Formula, Symmetry, Case, Method, Remark, Result, expt.
InF, #129, -, r2SCAN+rVV10, -, bulk over shear modulus 1.23; longitudinal sound speed 2.62 km/s; transverse sound speed 1.64 km/s; mean sound speed 1.80 km/s; Debye temperature 203 K; minimum lattice thermal conductivity 0.47 W/(m K), -
m-HfO₂, -, complex formed by an Al-on-Hf substitution and a Si-on-Hf substitution (Al_Hf–Si_Hf), DFT-HSE06, the host may rearrange around Al_Hf–Si_Hf(+2); shallow levels aren't counted, highest stable charge 2 e, -
α-Pa(110) on monoclinic Ga₂O₃(100), -, -, r2SCAN+rVV10, -, shortest distance across 2.43 Å; interface dipole -0.25 eV, -
Pa₃Pd₂Si₄, #12, -, DFT-r2SCAN, -, volume 19 Å³/atom, -
amorphous Al0.6Y0.4O1.5 on 4H-SiC, -, -, DFT-r2SCAN, a learned potential made the glass, insulator density 3.874 g/cm³; insulator's optical permittivity 3.138, -
C6N6O3, P21, at 2 GPa, PBE0, -, calculated band gap 4.4 eV, -
VIrGe, #216, -, DFT-r2SCAN, -, volume 16 Å³/atom, -
RbZnTiCl₆, #5, -, r2SCAN+U+rVV10 shifted to the HSE06 gap, -, refractive index at 589 nm (at 20° from c) 1.75; refractive index at 589 nm (at 24° from a) 1.78; refractive index at 589 nm (at 14° from b) 1.78, -
AlBN₂, #156, -, PET-OMat-S (machine-learned potential), -, volume 8 Å³/atom, -
Co₄SiGe, #31, -, DFT-r2SCAN, -, bulk modulus 217 GPa, -
Zn₂TiTe₄, #143, -, r2SCAN+rVV10, -, density 5.69 g/cm³; energy above competing phases 70 meV/atom; cohesive energy 3.20 eV/atom; states at Fermi level 0.21 per eV per atom, -
antiperovskite Ca₃SnO, #221, absolute temperature 600 K, DFT-r2SCAN, -, frequency below which heat is carried (50%) 83 cm-1; frequency below which heat is carried (90%) 213 cm-1, -
ZrP₂Se₆, #146, absolute temperature 300 K, r2SCAN+rVV10, -, median speed (heat carriers along the best direction) 1.4 km/s; median lifetime (heat carriers along the best direction) 16 ps, -
Na₂AgTlF₆, #146, "neutral Tl vacancy (V_Tl), vs. pure elements, 40 atoms/cell", DFT-PBEsol, -, formation energy 3.5 eV, -
CaBi₂O₆, #162, -, DFT-r2SCAN, no self-trapped carrier was found, electron self-trapping energy 0.00 eV; self-trapping energy of an electron on a metal or metalloid 0.00 eV, -
ZnYGaSn, Pmmm, -, MACE-MPA-0 (machine-learned potential), -, lowest optical phonon at the zone centre (negative if imaginary) 71.63 cm⁻¹, -
Hf₂ZrNi₄Bi₂Sb₂, #121, -, DFT-r2SCAN, -, electron mass (in the ab plane) 0.92 m_e; electron mass (along c) 0.73 m_e, -
Mn₂CrTe₆, #12, -, r2SCAN+rVV10, -, net magnetic moment 1.0 μB/atom, -
Ba₂HfTiO₆, #99, electron transport, r2SCAN + spin-orbit coupling, -, Seebeck coefficient at 300 K (doping 1e+18 per cm³) -507 μV/K; Seebeck coefficient at 300 K (doping 1e+19 per cm³) -312 μV/K; Seebeck coefficient at 300 K (doping 1e+20 per cm³) -137 μV/K; Seebeck coefficient at 300 K (doping 1e+21 per cm³) -38 μV/K, -
Bi₂Te₃, #11, -, DFT-HSE06, -, calculated band gap 1.1 eV, "Bi2Te3 (rhombohedral tetradymite, R-3m): band gap = 0.15 eV (spectroscopy)"
Pd₄Ag₃Au₄, #71, -, DFT-r2SCAN, -, plasma frequency 5.50 eV; rms Fermi velocity 7.53 ×10⁵ m/s; resistivity times mean free path 12.8 ×10⁻¹⁶ Ω m²; lowest plasma frequency 4.61 eV; highest plasma frequency 6.55 eV; resistivity times mean free path along best axis 9.12 ×10⁻¹⁶ Ω m², -
ScZr₃Zn₄, #123, -, DFT-r2SCAN, -, wavelength (dip in reflectance) 440 nm; reflectance (dip in reflectance) 49 %, -
V₅Mo, #65, -, DFT-r2SCAN, "metallic, and in good metals electrons carry most of the heat", electronic thermal conductivity by Wiedemann Franz at 300 K 28 W/(m K); bulk over shear modulus 3.58; longitudinal sound speed 5.72 km/s; transverse sound speed 2.58 km/s; mean sound speed 2.91 km/s; Debye temperature 362 K; minimum lattice thermal conductivity 1.1 W/(m K), -
LaBS₃, #11, -, r2SCAN shifted to the HSE06 gap, -, calculated onset above band gap 0.67 eV; onset of direct absorption at 10 per μm 3.58 eV; direct absorption at 589 nm 0.00 per μm; efficiency of an ideal solar cell 0.5 μm thick by direct absorption 6.4 %, -
CsSiTe₃, #9, -, r2SCAN+rVV10, -, energy above hull 0.0 meV/atom; cohesive energy 3.20 eV/atom; density 4.74 g/cm³; formation energy with spin-orbit coupling -0.574 eV/atom, CsSiTe3 (monoclinic): density = 4.74 g/cm³ (calculated from X-ray cell)
C₂₁H₃₀AuF₆Sb, #146, -, r2SCAN+rVV10, -, bulk over shear modulus 3.94; longitudinal sound speed 2.86 km/s; transverse sound speed 1.24 km/s; mean sound speed 1.41 km/s; Debye temperature 204 K; minimum lattice thermal conductivity 0.71 W/(m K), -
Lu₂Se₃, #70, absolute temperature 300 K, r2SCAN+rVV10, -, lattice thermal conductivity within one 100 nm grain (a) 1.8 W/(m K); lattice thermal conductivity within one 100 nm grain (b) 1.7 W/(m K); lattice thermal conductivity within one 100 nm grain (c) 1.7 W/(m K), -
wurtzite-derived Zn₃MoN₄, -, "migration of the Zn interstitial, ion charge: 2, path: the easiest", r2SCAN on a learned potential's paths, -, migration barrier 0.25 eV, -
"Hf-Al-O-N glass (cation ratio Hf:Al = 95:5, N/(N+O) = 0.5)", -, -, r2SCAN+rVV10, a learned potential made the glass, mean Born charge (Al) 2.99 e; mean Born charge (Hf) 4.83 e; mean Born charge (N) -3.30 e; mean Born charge (O) -2.72 e, -
Bi₄Sb₂S₃, #164, under biaxial strain of +0.75% in the (0001) plane, r2SCAN+D3(BJ), -, calculated band gap 0.6 eV, -
Rb₄LiSn₈TeBr₃Cl₁₆, #1, -, HSEsol, -, formation energy -1.3 eV/atom, -
K₆Ti₂O₇(102̄) surface, #14, -, DFT-r2SCAN, -, surface ionization energy 3.9 eV, -